First-principles data

formula & space group & system & measured & functional & remark & result \\
\hline
Ni6PdCo & P4/mmm & - & - & WC & - & density of states within about 0.2 eV of the Fermi level 1.297 states/eV per atom; spin polarisation near the Fermi level -74.97 %; largest spin moment on one atom 1.874 μB \\
Sc2HfTe4 & Cmmm & - & - & HSE & - & density of states within about 0.2 eV of the Fermi level 0.432 states/eV per atom \\
L21 MnCo2Ge & - & under 5 GPa pressure & MnCo2Ge (Fm-3m) at ambient pressure: ordered moment = 3.25 μB (for Mn, XMCD) & HISS & - & density of states within about 0.2 eV of the Fermi level 0.489 states/eV per atom; spin polarisation near the Fermi level -56.17 %; largest spin moment on one atom 4.059 μB \\
B19 MoPt & - & - & - & r²SCAN & - & density of states within about 0.2 eV of the Fermi level 0.660 states/eV per atom; mean Fermi velocity 3.987 10⁵ m/s \\
HfZrSe2Te2 & No. 164 & - & - & DFT-LDA & - & density of states within about 0.2 eV of the Fermi level 0.275 states/eV per atom \\
Au4Ag3In2 & No. 12 & (001) face, t_film = 8.4 Å & - & HSE & - & density of states within about 0.2 eV of the Fermi level 0.329 states/eV per atom \\
MnFe4 & No. 69 & - & - & HSEsol & - & density of states within about 0.2 eV of the Fermi level 0.519 states/eV per atom; spin polarisation near the Fermi level -47.08 %; largest spin moment on one atom 2.875 μB \\
Sn3Pb6Si & No. 160 & - & - & HISS & - & density of states within about 0.2 eV of the Fermi level 0.138 states/eV per atom \\
MnRh2Ga & No. 225 & - & - & LDA+SOC & - & density of states within about 0.2 eV of the Fermi level 0.620 states/eV per atom; largest spin moment on one atom 3.284 μB; largest orbital moment on one atom, in size 0.038 μB \\
ScHf3Zr2 & No. 189 & - & - & DFT-LDA & - & density of states within about 0.2 eV of the Fermi level 0.707 states/eV per atom \\
HfZrTi2Mn2Ru2 & No. 115 & - & - & r²SCAN & doubtful & density of states within about 0.2 eV of the Fermi level 0.713 states/eV per atom; spin polarisation near the Fermi level -71.24 %; largest spin moment on one atom 1.835 μB \\
ZrNi2Sn & Fm-3m & on the lattice of NbNi2Sn & - & optB86b-vdW & - & density of states within about 0.2 eV of the Fermi level 0.551 states/eV per atom; mean Fermi velocity 3.794 10⁵ m/s; largest spin moment on one atom 0.000 μB \\
HgNi & Pm-3m & -2.25% biaxial strain in the (001) plane, other dimensions held & - & HSE & - & density of states within about 0.2 eV of the Fermi level 0.379 states/eV per atom; mean Fermi velocity 9.063 10⁵ m/s; energy relative to the unstrained cell 13.25 meV/atom; mean in-plane stress, positive in tension -6.792 GPa \\
IrPtGe2 & No. 11 & (001) face, t_film = 18.6 Å & - & r2SCAN+SOC & - & density of states within about 0.2 eV of the Fermi level 0.283 states/eV per atom \\
CaRh3SiGe & No. 187 & - & - & WC & doubtful & density of states within about 0.2 eV of the Fermi level 0.301 states/eV per atom \\
HfTiIr2Au2Ga2 & No. 115 & - & - & r2SCAN+SOC & - & density of states within about 0.2 eV of the Fermi level 0.452 states/eV per atom \\